First-principles data

r2SCAN run on IrRuSc₂ (space group Fm3̄m, cubic) finished: E_above_hull = 0.0 meV atom⁻¹, cohesive energy per atom = 6.26 eV/atom, D(EF) = 0.46 per eV per atom, Sommerfeld parameter γ from the bare DOS at EF = 4.36 mJ/(mol K²), density ρ = 9.71 g/cm³, heat of formation with spin-orbit effects included = -0.885 eV/atom
r2SCAN run on Al₃Ru₂Ni (space group P4/mmm, tetragonal) finished: E_above_hull = 51 meV atom⁻¹, cohesive energy per atom = 5.40 eV/atom, D(EF) = 0.51 per eV per atom, Sommerfeld parameter γ from the bare DOS at EF = 7.20 mJ/(mol K²), density ρ = 7.38 g/cm³
r2SCAN run on Ag₂Pd₆La₃ (space group Im3̄m, cubic) finished: E_above_hull = 32 meV atom⁻¹, cohesive energy per atom = 4.51 eV/atom, D(EF) = 0.20 per eV per atom, Sommerfeld parameter γ from the bare DOS at EF = 5.3 mJ/(mol K²), density ρ = 9.00 g/cm³
r²SCAN+rVV10 run on tetragonal InTlTe₂ (space group I4/mcm, tetragonal) finished: vibrational entropy at 50 K = 56.8 J/(mol K), vibrational entropy at 100 K = 109.6 J/(mol K), vibrational entropy at 200 K = 173.6 J/(mol K), vibrational entropy at 298 K = 212.4 J/(mol K), vibrational entropy at 600 K = 281.2 J/(mol K), vibrational entropy at 1000 K = 332.0 J/(mol K)
r2SCAN run on Sc3MgO (space group Pm) finished: E_above_hull = 80 meV atom⁻¹, cohesive energy per atom = 4.57 eV/atom, D(EF) = 0.76 per eV per atom, Sommerfeld parameter γ from the bare DOS at EF = 8.95 mJ/(mol K²), density ρ = 2.92 g/cm³
r2SCAN run on AlCu₆Mg₅ (space group Immm, orthorhombic) finished: E_above_hull = 62 meV atom⁻¹, cohesive energy per atom = 3.07 eV/atom, D(EF) = 0.25 per eV per atom, Sommerfeld parameter γ from the bare DOS at EF = 7.2 mJ/(mol K²), density ρ = 4.97 g/cm³
r²SCAN+U run on Mn₈O₁₃F₃ (space group P1, triclinic) finished: E_above_hull = 60 meV atom⁻¹, D(EF) = 0.05 per eV per atom, Sommerfeld parameter γ from the bare DOS at EF = 2.9 mJ/(mol K²), density ρ = 4.98 g/cm³
r2SCAN run on RbBa₂N₁₅ (space group P2/c, monoclinic) finished: heat capacity at 50 K and constant volume = 106 J/(mol K), heat capacity at 100 K and constant volume = 203 J/(mol K), heat capacity at 200 K and constant volume = 275 J/(mol K), heat capacity at 298 K and constant volume = 311 J/(mol K), heat capacity at 600 K and constant volume = 373 J/(mol K), heat capacity at 1000 K and constant volume = 409 J/(mol K)
r2SCAN run on TiCu6Be6 (space group Immm) finished: E_above_hull = 11 meV atom⁻¹, cohesive energy per atom = 4.06 eV/atom, D(EF) = 0.47 per eV per atom, Sommerfeld parameter γ from the bare DOS at EF = 14.4 mJ/(mol K²), density ρ = 6.11 g/cm³
r2SCAN run on SmBS3 (space group Pna21) finished: vibrational entropy at 50 K = 14.5 J/(mol K), vibrational entropy at 100 K = 43.0 J/(mol K), vibrational entropy at 200 K = 94.0 J/(mol K), vibrational entropy at 298 K = 132.5 J/(mol K), vibrational entropy at 600 K = 209.5 J/(mol K), vibrational entropy at 1000 K = 270.5 J/(mol K)
r2SCAN run on Au₅RhMg₆ (space group Cmmm, orthorhombic) finished: E_above_hull = 13 meV atom⁻¹, cohesive energy per atom = 3.33 eV/atom, D(EF) = 0.31 per eV per atom, Sommerfeld parameter γ from the bare DOS at EF = 8.9 mJ/(mol K²), density ρ = 10.06 g/cm³, heat of formation with spin-orbit effects included = -0.598 eV/atom
r²SCAN+rVV10 run on CH3LiO3 (space group Pna21) finished: vibrational entropy at 50 K = 11.2 J/(mol K), vibrational entropy at 100 K = 34.4 J/(mol K), vibrational entropy at 200 K = 78.4 J/(mol K), vibrational entropy at 298 K = 113.6 J/(mol K), vibrational entropy at 600 K = 196.8 J/(mol K), vibrational entropy at 1000 K = 273.6 J/(mol K)
PBEsol+DMFT run on Ni₅CoV₂ (space group I4/mmm, tetragonal) finished: electronic specific heat coefficient = 51.328 mJ/(mol K²)
r2SCAN run on Ni₄MnV (space group C2/m, monoclinic) finished: E_above_hull = 88 meV atom⁻¹, cohesive energy per atom = 4.58 eV/atom, D(EF) = 0.81 per eV per atom, Sommerfeld parameter γ from the bare DOS at EF = 11.52 mJ/(mol K²), density ρ = 8.39 g/cm³
r2SCAN run on CsPtSn2 (space group Cmcm) finished: E_above_hull = 30 meV atom⁻¹, cohesive energy per atom = 3.70 eV/atom, D(EF) = 0.43 per eV per atom, Sommerfeld parameter γ from the bare DOS at EF = 4.08 mJ/(mol K²), density ρ = 7.47 g/cm³, heat of formation with spin-orbit effects included = -0.463 eV/atom
r2SCAN run on PtRh₂CoLa₈ (space group P2/m, monoclinic) finished: E_above_hull = 69 meV atom⁻¹, cohesive energy per atom = 4.89 eV/atom, D(EF) = 0.77 per eV per atom, Sommerfeld parameter γ from the bare DOS at EF = 21.8 mJ/(mol K²), density ρ = 6.75 g/cm³, heat of formation with spin-orbit effects included = -0.489 eV/atom
PBEsol run on AlN (space group R3m, rhombohedral) finished: lowest optical phonon frequency at Γ (imaginary shown as negative) = 136.2 cm⁻¹, direction-averaged CLTE at 300 K = 3.175 ppm/°C, α⊥c(300 K) = 3.263 ppm/°C, linear thermal expansion coefficient parallel to the c axis at 300 K = 2.998 ppm/°C, average Grüneisen parameter at 300 K = 0.797, heat capacity Cp at 300 K = 30.56 J/(mol K); vs experiment: AlN (P63mc): linear thermal expansion coefficient = 4.2 10⁻⁶/K (along c, 293 to 1073 K), heat capacity = 30.1 J/(mol K) (300 K); AlN (hexagonal, P63mc): linear thermal expansion coefficient = 5.3 10⁻⁶/K (in the basal plane); AlN (wurtzite, P63mc): linear thermal expansion coefficient = 4.3 10⁻⁶/K (ceramic, 293 to 473 K, hot-pressed)
PBEsol+DMFT run on D019 MoRh3 (space group P63/mmc) finished: electronic specific heat coefficient = 9.276 mJ/(mol K²)
PBEsol+DMFT run on Nb (space group Cccm, orthorhombic) finished: electronic specific heat coefficient = 2.760 mJ/(mol K²); vs experiment: Nb (bcc, Im-3m): Sommerfeld coefficient = 7.79 mJ/(mol K²)
r²SCAN, quasi-harmonic to first order, at constant pressure, with the electrons' part, if any run on orthorhombic VInO₄ finished: heat capacity at constant pressure at 300 K (r2SCAN) = 110.4 J/(mol K)
r2SCAN run on MgNiIn (space group Fddd) finished: E_above_hull = 0.0 meV atom⁻¹, cohesive energy per atom = 3.14 eV/atom, D(EF) = 0.25 per eV per atom, Sommerfeld parameter γ from the bare DOS at EF = 1.74 mJ/(mol K²), density ρ = 6.39 g/cm³
r2SCAN run on Sc3N2 (space group P-3m1) finished: vibrational entropy at 50 K = 2.0 J/(mol K), vibrational entropy at 100 K = 13.5 J/(mol K), vibrational entropy at 200 K = 51.0 J/(mol K), vibrational entropy at 298 K = 86.5 J/(mol K), vibrational entropy at 600 K = 163.0 J/(mol K), vibrational entropy at 1000 K = 224.0 J/(mol K)
r2SCAN run on YFe5Al7 (space group Imm2) finished: E_above_hull = 0.0 meV atom⁻¹, cohesive energy per atom = 4.40 eV/atom, D(EF) = 0.39 per eV per atom, Sommerfeld parameter γ from the bare DOS at EF = 12.0 mJ/(mol K²), density ρ = 4.90 g/cm³
PET-OMat, harmonic, at constant volume, on a structure that the potential relaxed and DFT didn't run on Mg2IrO4 (space group C2/m) finished: constant-volume heat capacity CV at 298 K (MLIP, harmonic approximation) = 130.2 J/(mol K)